* tetragonal lanthanum carbide (space group I4/mmm, No. 139): HSE06 hybrid DFT atomic volume 16.9 Å3/atom; vs lab value: volume 16.95 Å³/atom (diffraction)
* tetragonal TaNb4Cu4Si4 (space group I4/m, No. 87): r2SCAN meta-GGA bulk modulus 197 GPa
* tetragonal CsPb2Br5 (space group I4/mcm, No. 140), after r2SCAN+rVV10 structural relaxation: HISS calculated band-gap energy 4.19 eV; vs lab value: optical gap 3.8 eV (powder, diffuse reflectance onset)
* wurtzite ZnO (space group P63mc), Ag on Zn's site: HSE06 hybrid DFT donor level (+/0) above Ev 0.28 eV, donor level (+/0) below Ec 2.25 eV, acceptor level (0/-) above Ev 1.14 eV, acceptor level (0/-) below Ec 1.39 eV; vs lab value: ZnO (P63mc): defect level above the valence band 0.2 eV (for Ag, acceptor, photoluminescence), defect level below the conduction band 0.23 eV (for Ag, acceptor, on Zn site)
* orthorhombic ordered Hf0.25Zr0.75Ru (space group Pmmm, No. 47): r2SCAN meta-GGA mean Bader charge on hafnium atoms 1.56 e, mean Bader charge on zirconium atoms 1.56 e, mean Bader charge on ruthenium atoms -1.56 e
* BaMn2P2 (space group I4/mmm): DFT (PBE) heat of formation -0.80 eV per atom
* Th5PSe4 (space group C2/m): RPBE RPBE adsorption energy of NH2 -0.98 eV
* V5Zn2Ga2 (space group C2/m): r2SCAN meta-GGA largest sphere-integrated spin magnetic moment 1.40 μ_B